Compound, Symmetry, System, Method, Remark, Result, experimental value
Hf2Co3Al, P63/mmc, -, r2SCAN, -, bulk modulus 157 GPa, -
Be5Te3Se2, C2, "temperature: 600, bands: hse06, carriers: holes, doping: 19", phonons at Γ and the response to a field (r2SCAN+rVV10), -, "static permittivity, as AMSET was given it 8.0; polar phonon's effective energy 65 meV", -
Ba2ZnGe3, Fmmm, -, r2SCAN, -, resistivity times mean free path along worst axis 101 ×10⁻¹⁶ Ω m², -
Ir2HfGa, I4/mmm, 193Ir Mössbauer spectrum, r2SCAN, -, isomer shift against Ir metal (Ir) -0.02 mm/s, -
CoNi3, Pmma, (010) surface, r2SCAN, -, work function 4.56 eV, -
(30-31)-oriented Ag3Al surface, P63/mmc, -, r2SCAN, -, work function 4.50 eV, -
Ni2B on 3C-SiC (001), -, -, r2SCAN, -, interface energy 1.11 J/m², -
PbSnSSe, R3m, -3% biaxial strain in the (0001) plane, r2SCAN, -, lattice constant a 4.113 Å, -
PbS, Cmcm, -, r2SCAN+SOC, "The undoped crystal's own electrons and holes change the coefficient by 10 μV/K or more up to 10¹⁸ per cm³ at 900 K, and the second set's often at heavier doping and lower temperature too. Those values hang on the gap, and on giving electrons and holes the same relaxation time. r2SCAN usually makes a gap too narrow. HSE06 gives these bands a gap of 1.29 eV", "undoped conductivity over relaxation time (a, 600 K) 0.00035 ×10¹⁸ per Ω m s; undoped conductivity over relaxation time (a, 900 K) 0.023 ×10¹⁸ per Ω m s; undoped conductivity over relaxation time (b, 600 K) 0.00032 ×10¹⁸ per Ω m s; undoped conductivity over relaxation time (b, 900 K) 0.024 ×10¹⁸ per Ω m s; undoped conductivity over relaxation time (c, 600 K) 0.00034 ×10¹⁸ per Ω m s; undoped conductivity over relaxation time (c, 900 K) 0.022 ×10¹⁸ per Ω m s", -
Tm6UO12, R-3, "O vacancy, site 18f at 0.03 0.22 0.4", r2SCAN with HSE06 band edges, further charges may be stable, zero phonon line (hole capture at charge +1) 2.25 eV; relaxation energy (hole capture at charge +1) 0.73 eV; mean phonon energy (hole capture at charge +1) 77 meV; lower bound on the Huang Rhys factor (hole capture at charge +1) 9.5; classical barrier to nonradiative capture (hole capture at charge +1) 0.80 eV; emission peak if radiative (hole capture at charge +1) 1.52 eV, -
Sr2CaBi2, Ibam, -, r2SCAN+rVV10, -, energy above hull 57 meV/atom; cohesive energy 3.28 eV/atom; density 5.33 g/cm³; formation energy with spin-orbit coupling -1.025 eV/atom, -
Ba2Pd6BiAs, R-3m, -, r2SCAN, -, interband ε2 (3 eV) 7.9; interband ε2 (5 eV) 5.2, -
AgSeF5, Cc, -, r2SCAN, -, distance to the next valence band 0.00 eV, -
LaScTe3, Pnma, -, r2SCAN+rVV10, -, bulk modulus 50 GPa, -
Li5CoF8, Cmmm, -, r2SCAN+U, -, hole mass (along a) 7.9 m_e, -
Hf2TaSn2Se10, C2/m, "atomically thin sheet, 1-layer", rVV10, -, cleavage energy 0.38 J/m², -
Ti2NbC2Si, P-6m2, -, HSE06, -, density of states within about 0.4 eV of the Fermi level 0.318 states/eV per atom, -
Ba2SrAg3O6, P4/mmm, -, r2SCAN, -, states at the Fermi level per eV per atom of its element (Ag 4d) 0.37; states at the Fermi level per eV per atom of its element (Ba 5d) 0.043; states at the Fermi level per eV per atom of its element (Sr 4d) 0.004; states at the Fermi level per eV per atom of its element (O 2p) 0.52, -
Ba2ScSnO6, P4/mmm, -, SevenNet-l3i5 (machine-learned potential), -, volume 14.8 Å³ per atom, -
zinc-blende indium phosphide, -, "Ga(i) migration, +3 charge state", HSE06, -, migration barrier (in all three dimensions) 1.46 eV, -
AgAuI2Cl2, C2/c, -, r2SCAN+rVV10, -, energy above hull 5 meV/atom; cohesive energy 2.44 eV/atom; density 5.90 g/cm³; formation energy with spin-orbit coupling -0.358 eV/atom, -
UH12C8O6, P-1, -, r2SCAN+rVV10, -, electron mass (along a) 16 m_e, -
ZnSb2F12, P-1, holes, r2SCAN+SOC, "The holes are so heavy that they may hop rather than move in bands, which the calculation assumes", Seebeck coefficient at 300 K (doping 1e+18 per cm³) 803 μV/K; Seebeck coefficient at 300 K (doping 1e+19 per cm³) 605 μV/K; Seebeck coefficient at 300 K (doping 1e+20 per cm³) 407 μV/K; Seebeck coefficient at 300 K (doping 1e+21 per cm³) 209 μV/K, -
antiperovskite Sr3PbO, -, +2% equibiaxial strain in (110), AM05, -, "energy relative to the unstrained cell 6.974 meV/atom; mean in-plane stress, positive in tension 2.009 GPa", -
CuCdGaS3, Cm, hole-type charge carriers, r2SCAN+SOC, "The undoped crystal's own electrons and holes change the coefficient by 10 μV/K or more up to 10¹⁸ per cm³ at 600 K and up to 10¹⁹ at 900 K, and the second set's often at heavier doping and lower temperature too. Those values, of which some even have their sign reversed, hang on the gap, and on giving electrons and holes the same relaxation time. r2SCAN usually makes a gap too narrow. HSE06 gives these bands a gap of 1.42 eV", Seebeck coefficient at 300 K (doping 1e+18 per cm³) 588 μV/K; Seebeck coefficient at 300 K (doping 1e+19 per cm³) 390 μV/K; Seebeck coefficient at 300 K (doping 1e+20 per cm³) 194 μV/K; Seebeck coefficient at 300 K (doping 1e+21 per cm³) 40 μV/K, -
ErRhSi, Pnma, -, r2SCAN, -, wavelength (dip in reflectance) 630 nm; reflectance (dip in reflectance) 42 %, -
antifluorite magnesium silicide, -, -, r2SCAN0, -, energy of formation -0.22 eV per atom, formation enthalpy -67 kJ/mol
NbIr3, Pm-3m, +0.75% equibiaxial strain in (001), PBEsol, -, volume 14.7 Å³ per atom, unstrained NbIr3 (Pm-3m): volume 14.75 Å³/atom (diffraction)
ZnAlAsS, R3m, -, r2SCAN+SOC, -, undoped Seebeck coefficient (900 K) -502 μV/K, -
CsBCl3, Pnnm, -, r2SCAN+rVV10, -, energy above hull 14 meV/atom; cohesive energy 3.84 eV/atom; density 3.12 g/cm³, -
ordered W0.75Mo0.25Se2, P-6m2, Si-for-Se substitution (SiSe), "r2SCAN+rVV10, against HSE06's band edges", -, "defect's acceptor level, above the valence-band top 0.45 eV; defect's deepest level, from the nearer band edge 0.45 eV; peak of the defect's emission 0.75 eV; defect's classical barrier to capture 0.61 eV", -
Ba2CuAuSb2, P-6m2, "(0001) surface, ending in half a plane of Ba over AuSb", r2SCAN+rVV10, -, work function 1.64 eV, -